Simulation summary

compound, symmetry, system, theory, remark, result, measured
rhombohedral Rb2Ti(BO3)2, No. 166, -, HSE06 hybrid DFT, -, calculated smallest direct gap 3.59 eV; calculated fundamental gap including spin–orbit effects 3.59 eV, -
BaSnS2, P21/c, on the r2SCAN+rVV10 structure, QSGW with the vertex, -, calculated smallest direct gap 3.08 eV, band gap = 2.4 eV (monoclinic)
monoclinic Fe4Nb2O9, No. 9, -, HSE06 hybrid DFT, -, calculated smallest direct gap 2.48 eV, -
monoclinic CuSb2Xe2F16, No. 14, -, HSE06 hybrid DFT, -, calculated smallest direct gap 4.19 eV; calculated fundamental gap including spin–orbit effects 4.19 eV, -
Cu3TaTeS3, R3m, -, r2SCAN meta-GGA, -, calculated smallest direct gap 2.28 eV; calculated fundamental gap including spin–orbit effects 1.69 eV, -
cubic NiSeS, No. 198, -, r2SCAN meta-GGA, -, calculated smallest direct gap 0.82 eV, -
cubic ErPdSb, No. 216, -, HSE06 hybrid DFT, 4f levels left out, calculated smallest direct gap 1.28 eV; calculated fundamental gap including spin–orbit effects 0.36 eV; calculated minimum direct band gap with spin-orbit coupling 1.20 eV, "band gap = 0.28 eV (polycrystal, Arrhenius slope of high-temperature resistivity)"
cubic double perovskite Ba2YBiO6, -, -, HSE06 hybrid DFT, -, calculated smallest direct gap 3.86 eV, -
monoclinic SnO(SO4), No. 15, -, HSE06 hybrid DFT, -, calculated smallest direct gap 4.97 eV; calculated fundamental gap including spin–orbit effects 4.94 eV; calculated minimum direct band gap with spin-orbit coupling 4.98 eV, -
tetragonal RaHgBr4, No. 141, -, HSE06 hybrid DFT, -, calculated smallest direct gap 3.48 eV; calculated fundamental gap including spin–orbit effects 3.28 eV; calculated minimum direct band gap with spin-orbit coupling 3.28 eV, -
orthorhombic ordered LiTa0.5Nb0.5O2, No. 51, -, HSE06 hybrid DFT, -, calculated smallest direct gap 2.51 eV, -
spinel nickel germanate, -, -, r2SCAN meta-GGA, -, calculated smallest direct gap 2.36 eV, -